Calculated properties

When CoNi5 (space group P2/m, #10) is calculated with PBEsol+DMFT, the electronic heat capacity coefficient γ is 132.60 mJ/(mol K²).
We ran r2SCAN on TaRhCu (space group Ama2, #40) and found that its energy above hull is 38 meV/atom, its cohesive energy is 6.08 eV/atom, its states at Fermi level is 0.41 per eV per atom, its unenhanced Sommerfeld coefficient is 2.94 mJ/(mol K²), its density is 13.24 g/cm³ and its formation energy with spin-orbit coupling is -0.324 eV/atom.
We ran r2SCAN on Sc2Ni3Cu4 (space group Fmmm, #69) and found that its energy above hull is 0.0 meV/atom, its cohesive energy is 4.49 eV/atom, its states at Fermi level is 0.63 per eV per atom, its unenhanced Sommerfeld coefficient is 13.32 mJ/(mol K²) and its density is 7.33 g/cm³.
We ran PBEsol+DMFT on Ta3Mn8Hg (space group P3m1) and found that its electronic heat capacity coefficient γ is 42.49 mJ/(mol K²).
We ran r2SCAN+U+rVV10 on V(SO4)2 (space group C2/m) and found that its isochoric heat capacity (50 K) is 33 J/(mol K), its isochoric heat capacity (100 K) is 70 J/(mol K), its isochoric heat capacity (200 K) is 131 J/(mol K), its isochoric heat capacity (298 K) is 173 J/(mol K), its isochoric heat capacity (600 K) is 233 J/(mol K) and its isochoric heat capacity (1000 K) is 257 J/(mol K).
We ran PBEsol+DMFT on TaPd3 (space group Pmmn, #59) and found that its electronic heat capacity coefficient γ is 4.452 mJ/(mol K²).
We ran r2SCAN on Sr2Pt4GaGe3 (space group P-4m2) and found that its energy above hull is 1 meV/atom, its cohesive energy is 4.96 eV/atom, its states at Fermi level is 0.50 per eV per atom, its unenhanced Sommerfeld coefficient is 11.7 mJ/(mol K²), its density is 10.5 g/cm³ and its formation energy with spin-orbit coupling is -0.853 eV/atom.
We ran r2SCAN on FeIr5 (space group Amm2, #38) and found that its energy above hull is 71 meV/atom, its cohesive energy is 6.73 eV/atom, its states at Fermi level is 0.92 per eV per atom, its unenhanced Sommerfeld coefficient is 13.08 mJ/(mol K²), its density is 20.18 g/cm³ and its formation energy with spin-orbit coupling is -0.018 eV/atom.
We ran PBEsol+DMFT on Mn2SiGe (space group P21) (+1.6% biaxial strain in the (001) plane, other dimensions held) and found that its electronic heat capacity coefficient γ is 30.524 mJ/(mol K²).
When InAl2SnSe6 (space group C2/c, #15) is calculated with r2SCAN+rVV10, the energy above hull is 81 meV/atom, the cohesive energy is 3.69 eV/atom, the states at Fermi level is 0.22 per eV per atom, the unenhanced Sommerfeld coefficient is 5.2 mJ/(mol K²), the density is 4.98 g/cm³ and the formation energy with spin-orbit coupling is -0.705 eV/atom.
When Sc3MgO (space group Pm-3m, #221) (element: Sc) is calculated with a learned potential, harmonic, at constant volume, without any electrons' part, on a structure that the potential relaxed and DFT didn't, the harmonic heat capacity at 298 K by a learned potential is 110.5 J/(mol K).
Measurements on InAs (F-43m) find a volume of 27.79 Å³/atom (diffraction), a density of 5.68 g/cm³ (300 K), a bulk modulus of 57.94 GPa and a heat capacity of 48 J/(mol K) (cubic, 273 K). When cubic InAs (space group F-43m, #216) is calculated with r2SCAN+rVV10, the volume at 300 K is 28.29 Å³/atom, the density at 300 K is 5.57 g/cm³, the static bulk modulus is 60 GPa, the bulk modulus at 0 K is 59 GPa, the bulk modulus at 300 K is 59 GPa and the heat capacity at constant pressure at 300 K is 47.6 J/(mol K).
We ran r2SCAN+rVV10 on Ag3PtBr8 (space group C222, #21) and found that its energy above hull is 26 meV/atom, its cohesive energy is 2.65 eV/atom, its states at Fermi level is 0.45 per eV per atom, its unenhanced Sommerfeld coefficient is 12.6 mJ/(mol K²), its density is 5.94 g/cm³ and its formation energy with spin-orbit coupling is -0.356 eV/atom.
When ordered CdTe0.5Se0.5 (space group P-4m2, #115) is calculated with r2SCAN+rVV10, the vibrational entropy (50 K) is 19.4 J/(mol K), the vibrational entropy (100 K) is 41.8 J/(mol K), the vibrational entropy (200 K) is 72.0 J/(mol K), the vibrational entropy (298 K) is 91.0 J/(mol K), the vibrational entropy (600 K) is 125.2 J/(mol K) and the vibrational entropy (1000 K) is 150.6 J/(mol K).
We ran r2SCAN on LaAu4 (space group I4/mmm, #139) and found that its energy above hull is 31 meV/atom, its cohesive energy is 4.16 eV/atom, its states at Fermi level is 0.30 per eV per atom, its unenhanced Sommerfeld coefficient is 3.50 mJ/(mol K²), its density is 14.15 g/cm³ and its formation energy with spin-orbit coupling is -0.627 eV/atom.
We ran PBEsol+DMFT on V2NiPd5 (space group I4/mmm, #139) and found that its electronic heat capacity coefficient γ is 145.60 mJ/(mol K²).
We ran PBEsol+DMFT on Ru5NiSi6 (space group C2/m, #12) and found that its electronic heat capacity coefficient γ is 16.30 mJ/(mol K²).
We ran PBEsol on TaNi2In (space group Fm-3m, #225) and found that its lowest optical phonon at the zone centre (negative if imaginary) is 141.3 cm⁻¹, its mean linear thermal expansion coefficient at 300 K is 11.67 10⁻⁶/K, its mean Grüneisen parameter at 300 K is 2.412, its heat capacity at constant pressure at 300 K is 99.72 J/(mol K) and its entropy at 298.15 K is 151.32 J/(mol K).
We ran r2SCAN on ZrIrPtCu (space group Pmmm, #47) and found that its energy above hull is 27 meV/atom, its cohesive energy is 6.35 eV/atom, its states at Fermi level is 0.21 per eV per atom, its unenhanced Sommerfeld coefficient is 2.00 mJ/(mol K²), its density is 14.7 g/cm³ and its formation energy with spin-orbit coupling is -0.733 eV/atom.
When Ca3In2Sn (space group Cmmm, #65) is calculated with r2SCAN, the energy above hull is 64 meV/atom, the cohesive energy is 3.00 eV/atom, the states at Fermi level is 0.26 per eV per atom, the unenhanced Sommerfeld coefficient is 3.72 mJ/(mol K²), the density is 4.58 g/cm³ and the formation energy with spin-orbit coupling is -0.620 eV/atom.
We ran PBEsol+DMFT on Mg5Ni (space group P4/mmm) and found that its electronic heat capacity coefficient γ is 6.972 mJ/(mol K²).
When Y3ZnC3 (space group Pmma, #51) is calculated with r2SCAN+rVV10, the energy above hull is 28 meV/atom, the cohesive energy is 5.86 eV/atom, the states at Fermi level is 0.27 per eV per atom, the unenhanced Sommerfeld coefficient is 4.48 mJ/(mol K²) and the density is 4.93 g/cm³.
When Zr3Ir2Zn (space group P4/mmm, #123) is calculated with r2SCAN, the energy above hull is 92 meV/atom, the cohesive energy is 6.16 eV/atom, the states at Fermi level is 0.63 per eV per atom, the unenhanced Sommerfeld coefficient is 8.88 mJ/(mol K²), the density is 11.14 g/cm³ and the formation energy with spin-orbit coupling is -0.692 eV/atom.
We ran r2SCAN on La3Ir4Si4 (space group Immm, #71) and found that its energy above hull is 31 meV/atom, its cohesive energy is 6.44 eV/atom, its states at Fermi level is 0.50 per eV per atom, its unenhanced Sommerfeld coefficient is 13.1 mJ/(mol K²), its density is 10 g/cm³ and its formation energy with spin-orbit coupling is -1.071 eV/atom.
When SrRhSn2 (space group Cmcm) is calculated with r2SCAN, the energy above hull is 0.0 meV/atom, the cohesive energy is 4.12 eV/atom, the states at Fermi level is 0.43 per eV per atom, the unenhanced Sommerfeld coefficient is 4.08 mJ/(mol K²), the density is 7.26 g/cm³ and the formation energy with spin-orbit coupling is -0.683 eV/atom.
We ran r2SCAN on Fe2CoPd9 (space group P4/mmm, #123) and found that its energy above hull is 30 meV/atom, its cohesive energy is 4.35 eV/atom, its states at Fermi level is 0.59 per eV per atom, its unenhanced Sommerfeld coefficient is 16.8 mJ/(mol K²) and its density is 10.89 g/cm³.
We ran PBEsol+DMFT on TiWMoCo5 (space group Amm2, #38) and found that its electronic heat capacity coefficient γ is 32.304 mJ/(mol K²).
Experimentally, unstrained PdCoO2 (R-3m) has a Sommerfeld coefficient of 1.28 mJ/(mol K²). We ran PBEsol+DMFT on delafossite PdCoO2 (space group R-3m) (+1.2% biaxial strain in the (0001) plane) and found that its electronic heat capacity coefficient γ is 1.492 mJ/(mol K²).
When WFe4Pd (space group F-43m, #216) is calculated with r2SCAN, the energy above hull is 158 meV/atom, the cohesive energy is 5.01 eV/atom, the states at Fermi level is 0.69 per eV per atom, the unenhanced Sommerfeld coefficient is 9.78 mJ/(mol K²), the density is 11.21 g/cm³ and the formation energy with spin-orbit coupling is 0.118 eV/atom.
We ran r2SCAN+rVV10 on C6H8MnO4 (space group C2/c, #15) and found that its isochoric heat capacity (50 K) is 38 J/(mol K), its isochoric heat capacity (100 K) is 87 J/(mol K), its isochoric heat capacity (200 K) is 148 J/(mol K), its isochoric heat capacity (298 K) is 192 J/(mol K), its isochoric heat capacity (600 K) is 298 J/(mol K) and its isochoric heat capacity (1000 K) is 372 J/(mol K).
We ran PBEsol on CuSiAsS (space group R3m) and found that its lowest optical phonon at the zone centre (negative if imaginary) is 70.46 cm⁻¹, its mean linear thermal expansion coefficient at 300 K is 7.103 10⁻⁶/K, its thermal expansion coefficient across the c axis at 300 K is 6.111 10⁻⁶/K, its thermal expansion coefficient along the c axis at 300 K is 9.086 10⁻⁶/K, its mean Grüneisen parameter at 300 K is 0.949 and its heat capacity at constant pressure at 300 K is 88.32 J/(mol K).
When CoIr2 (space group Immm) is calculated with r2SCAN, the energy above hull is 47 meV/atom, the cohesive energy is 6.28 eV/atom, the states at Fermi level is 1.11 per eV per atom, the unenhanced Sommerfeld coefficient is 7.86 mJ/(mol K²), the density is 18.64 g/cm³ and the formation energy with spin-orbit coupling is 0.035 eV/atom.